First-principles data

Q: What does HSE give for CdMg₂K₃H₉ (P-3m1)?
A: The theoretical minimum direct band gap is 2.91 eV and the theoretical Eg^SOC is 2.08 eV.

Task: estimate the HSE result for cadmium orthogermanate (Pnma).
Answer: theoretical minimum direct band gap 3.08 eV

Task: estimate the HSE result for Ag3MnSc3S8 (R-3m).
Answer: theoretical minimum direct band gap 0.94 eV

Q: What does HSE give for Np₂Cs₅F₁₂ (C2/m)?
A: The theoretical minimum direct band gap is 0.24 eV.

Task: estimate the HSE result for YMn2O5 (Pbam).
Answer: theoretical minimum direct band gap 3.12 eV
Measurements on YMn2O5 (Pbam) find an optical gap of 1.21 eV.

Task: estimate the HSE result for Cu2GaAlSe2S2 (C2).
Answer: theoretical minimum direct band gap 2.18 eV

Task: estimate the GW (G0W0 from r2SCAN) result for manganese fluorotitanate (Fm-3m).
Answer: theoretical minimum direct band gap 5.09 eV, theoretical Eg^SOC 5.08 eV, renormalisation factor Z at the valence-band maximum 0.70 and Z factor at the conduction band edge 0.71

Q: What does BLYP give for Nd₁₀OSe₁₄ (I4₁/acd) (remark: 4f levels left out)?
A: The theoretical minimum direct band gap is 1.53 eV.

Q: What does HSE give for CsAgPtF6 (P312)?
A: The theoretical minimum direct band gap is 4.37 eV, the theoretical Eg^SOC is 4.33 eV and the theoretical lowest direct energy gap with spin–orbit effects is 4.35 eV.

Q: What does HSE give for β-palladous chloride (R-3)?
A: The theoretical minimum direct band gap is 2.63 eV and the theoretical Eg^SOC is 2.50 eV.

Task: estimate the HSE result for PrVO3 (P21/c) (remark: 4f levels left out).
Answer: theoretical minimum direct band gap 2.90 eV

Q: What does HSE give for clinoenstatite-type magnesium metagermanate?
A: The theoretical minimum direct band gap is 4.78 eV, the theoretical Eg^SOC is 4.64 eV, the mass density is 4.40 g/cm^3 and the energy relative to the most stable decomposition products is -15 meV per atom.
When MgGeO3 (Pbca) is measured, the optical gap is 5.68 eV (polycrystal, 295 K, diffuse reflectance). When MgGeO3 (ilmenite, R-3) is measured, the density is 4.97 g/cm³.

Task: estimate the HSE result for ZrLi₂GeTe₄ (P2/m).
Answer: theoretical minimum direct band gap 0.64 eV, theoretical Eg^SOC 0.12 eV and theoretical lowest direct energy gap with spin–orbit effects 0.56 eV

Task: estimate the CAM-B3LYP result for lithium trihydrogen selenite (Pc) (structure from r2SCAN relaxation).
Answer: theoretical minimum direct band gap 9.14 eV
Experiment gives it an optical gap of 4.9 eV (single crystal, 298 K, approximate value, optical absorption edge).

Task: estimate the HSE result for HgMoTe2 (P63/mmc).
Answer: theoretical minimum direct band gap 1.53 eV and theoretical Eg^SOC 1.31 eV

Task: estimate the HSE result for LiAgPuS3 (P21/m).
Answer: theoretical minimum direct band gap 1.25 eV

Task: estimate the HSE result for InScNa₂Br₆ (R3).
Answer: theoretical minimum direct band gap 3.35 eV and theoretical Eg^SOC 3.22 eV

Task: estimate the HSE result for NaKI₂ (R-3m).
Answer: theoretical minimum direct band gap 4.85 eV, theoretical Eg^SOC 4.50 eV and theoretical lowest direct energy gap with spin–orbit effects 4.50 eV

Q: What does HSEsol give for lanthanum oxide bromide (P4/nmm)?
A: The theoretical minimum direct band gap is 5.08 eV.
Experiment gives it a band gap of 5.35 eV (powder, diffuse reflectance).

Task: estimate the r²SCAN result for β-CuAgPO₄.
Answer: theoretical minimum direct band gap 1.26 eV

Task: estimate the HSE result for K2(NO2)(NO3) (P1).
Answer: theoretical minimum direct band gap 4.32 eV and theoretical Eg^SOC 4.30 eV

Q: What does HSE give for AlNi₂Zr₂Sb (I-42d)?
A: The theoretical minimum direct band gap is 0.75 eV, the theoretical Eg^SOC is 0.70 eV and the theoretical lowest direct energy gap with spin–orbit effects is 0.75 eV.

Q: What does HSE give for PtC₁₀N₂H₈Cl₂F₂ (P-1)?
A: The theoretical minimum direct band gap is 3.71 eV, the theoretical Eg^SOC is 3.48 eV and the theoretical lowest direct energy gap with spin–orbit effects is 3.51 eV.

Task: estimate the HSE result for TlRbSe (P3m1).
Answer: theoretical minimum direct band gap 2.12 eV, theoretical Eg^SOC 1.78 eV and theoretical lowest direct energy gap with spin–orbit effects 1.92 eV

Task: estimate the HSE result for strontium dialuminate (Pmn2₁).
Answer: theoretical minimum direct band gap 5.92 eV and theoretical Eg^SOC 5.76 eV
Experiment gives SrAl4O7 (C2/c) an optical gap of 5.11 eV (powder, doped with 15% Dy3+, combustion synthesis, UV absorption).

Q: What does GW (G0W0 from r2SCAN) give for Ga₂ZnGeN₄ (I-42m)?
A: The theoretical minimum direct band gap is 3.24 eV, the renormalisation factor Z at the valence-band maximum is 0.78, the Z factor at the conduction band edge is 0.82, the theoretical Eg^SOC is 3.24 eV and the theoretical lowest direct energy gap with spin–orbit effects is 3.24 eV.
In the lab, Ga2ZnGeN4 (alloy, P63mc) shows a band gap of 3.02 eV.

Task: estimate the HSE result for Ga₂ScTlBr₆ (R3).
Answer: theoretical minimum direct band gap 3.12 eV, theoretical Eg^SOC 2.86 eV and theoretical lowest direct energy gap with spin–orbit effects 3.10 eV

Q: What does r²SCAN give for Hg6SnP4Cl6 (P213)?
A: The theoretical minimum direct band gap is 2.67 eV and the theoretical Eg^SOC is 2.59 eV.

Q: What does B3LYP give for melilite-type ZnCa₂Si₂O₇?
A: The theoretical minimum direct band gap is 6.55 eV.

Q: What does HSE give for MnLi₃Na₃Cl₈ (R-3m)?
A: The theoretical minimum direct band gap is 5.61 eV.

Task: estimate the HSE result for lanthanum oxytelluride (I4/mmm).
Answer: theoretical minimum direct band gap 3.06 eV

Task: estimate the HSE result for monoclinic double perovskite strontium yttrium niobate.
Answer: theoretical minimum direct band gap 4.92 eV and theoretical Eg^SOC 4.88 eV
Measurements on it find a band gap of 3.9 eV (powder, diffuse reflectance).